Computed values

Formula  Symmetry  Case  Functional  Remark  Result  observed
4H-SiC  -  complex of substitutional gallium on the silicon site and substitutional phosphorus on the silicon site  HSE06  -  complex binding energy for (Ga$_\text{Si}$-P$_\text{Si}$)$^{0}$ formed from Ga$_\text{Si}^{-}$ + P$_\text{Si}^{+}$ (positive if bound) 0.51 eV  -
ScV$_3$O$_9$  C2/c, no. 15  -  r2SCAN  without LO-TO splitting  highest optical phonon frequency at Γ 1037 cm^-1  -
ScAu on AlN(000-1)  -  -  r2SCAN with HSE06 band edges  this method failed its lab check  n-type Schottky barrier height 1.82 eV; p-type Schottky barrier height 3.79 eV  -
Rb2KPuO5  Immm  -  r2SCAN+U  -  energy above hull (E$_{hull}$) 6 meV/atom; ρ 5.14 g/cc  -
LaPtSn  P-6m2  -  r2SCAN  -  atomic volume 25.1 A^3/atom  LaPtSn (Pnma): volume 23.63 Å³/atom (diffraction)
Ca$_4$Al$_2$Si$_2$O$_{11}$  C2, no. 5  substitutional phosphorus on the silicon site, at the defect's most favorable μ limit  r2SCAN with HSE06 band edges  -  charge-state +1 formation energy (E$_F$ at the VB maximum) -2.79 eV; charge-state -1 formation energy (E$_F$ at the VB maximum) 6.88 eV; charge-state -2 formation energy (E$_F$ at the VB maximum) 12.37 eV; charge-state -3 formation energy (E$_F$ at the VB maximum) 17.30 eV  -
AcMgTlH  P4/nmm  -  r2SCAN  -  electric field gradient V$_{zz}$ at Ac 8.00 ×10²¹ V/m²; Ac quadrupolar asymmetry parameter η$_Q$ 0.00; electric field gradient V$_{zz}$ at Mg -0.38 ×10²¹ V/m²; Mg quadrupolar asymmetry parameter η$_Q$ 0.00; size of the Mg NMR quadrupolar coupling C$_Q$ 1.83 MHz; Mg NQR frequency ν$_{NQR}$ (highest line) 0.549 MHz  -
La$_3$Mg$_4$Pd$_4$  Immm, no. 71  -  r2SCAN  -  atomic volume 22.9 A^3/atom  -
AgIn$_4$  I4/m, no. 87  -  r2SCAN  -  electric field gradient V$_{zz}$ at In 1.52 ×10²¹ V/m²; In quadrupolar asymmetry parameter η$_Q$ 0.47; size of the In NMR quadrupolar coupling C$_Q$ 28.3 MHz; In NQR frequency ν$_{NQR}$ (highest line) 4.63 MHz  -
RhPd  P4/mmm, no. 123  -  PBEsol  -  in-plane ρ$_0$ × λ (⊥ c) 4.147 10⁻¹⁶ Ω m²; ρλ along the c-axis 3.659 10⁻¹⁶ Ω m²  -
ZrGeO$_4$  Cmmm, no. 65  biaxially strained by +3% in the (001) plane, cell otherwise fixed  PBEsol  -  min. optical phonon freq. at Γ (imag. as negative) 148.1 cm^-1  -
Zr$_3$AlC$_2$ MAX phase  P6$_3$/mmc, no. 194  substitutional tin on the zirconium site (6-fold site), on 1 of 18 sublattice sites  r2SCAN  -  lattice parameter along the a axis 3.338 Å; lattice constant c 19.90 Å; mean distance between the dopant and its 6 nearest neighbours 2.411 Å; per-atom volume change ΔV/V$_0$ -0.029 %  -
CaLaPdZn  F$\bar{4}$3m, no. 216  -  PBEsol  -  min. optical phonon freq. at Γ (imag. as negative) 59.40 cm^-1; total EPC strength λ 0.541; electron mean free path at 300 K 4.396 nm  -
ZrIrAl$_5$  P4/mmm, no. 123  -  r2SCAN  -  ρ 5.85 g/cc; signed distance to the hull of all other phases (positive above) 18 meV/atom; DOS at E$_F$ 0.31 per eV per atom  -
Y$_3$Ag$_2$Ga$_4$  C2/m, no. 12  -  r2SCAN  -  shear modulus 50.1 GPa; Young's modulus E 125 GPa; lateral contraction ratio ν 0.24; ρ 6.75 g/cc; bulk modulus of elasticity 79.3 GPa; universal anisotropy index A^U 0.26  -
Sc$_4$N$_3$ (01$\bar{1}$2) surface  R$\bar{3}$m, no. 166  terminated by half a layer of Sc over half a layer of N, half a layer of Sc and N  r2SCAN  -  work function φ 2.90 eV  -